Ag3Zn2 (space group Immm); r2SCAN meta-GGA; energy above hull: 17 meV/atom; cohesive energy: 2.34 eV/atom; states at Fermi level: 0.25 per eV per atom; unenhanced Sommerfeld coefficient: 3.00 mJ/(mol K²); density: 9.50 g/cm³
Ni6RuGa (space group Fmmm); r2SCAN meta-GGA; energy above hull: 83 meV/atom; cohesive energy: 4.69 eV/atom; states at Fermi level: 0.88 per eV per atom; unenhanced Sommerfeld coefficient: 16.64 mJ/(mol K²); density: 9.58 g/cm³
Ag2InAl2 (space group P4/mbm); r2SCAN meta-GGA; energy above hull: 112 meV/atom; cohesive energy: 3.00 eV/atom; states at Fermi level: 0.28 per eV per atom; unenhanced Sommerfeld coefficient: 3.25 mJ/(mol K²); density: 6.75 g/cm³
V3Sb2 (space group C2/m); r2SCAN meta-GGA; energy above hull: 36 meV/atom; cohesive energy: 4.06 eV/atom; states at Fermi level: 0.48 per eV per atom; unenhanced Sommerfeld coefficient: 5.65 mJ/(mol K²); density: 7.03 g/cm³; formation energy with spin-orbit coupling: -0.238 eV/atom [measured: V3Sb2 (Fe3Sn2 type, R-3m): density = 7.27 g/cm³ (X-ray density, X-ray diffraction); V3Sb2 (R-3m): Sommerfeld coefficient = 18.5 mJ/(mol K²) (at low temperatures, from the heat capacity, on a polycrystal)]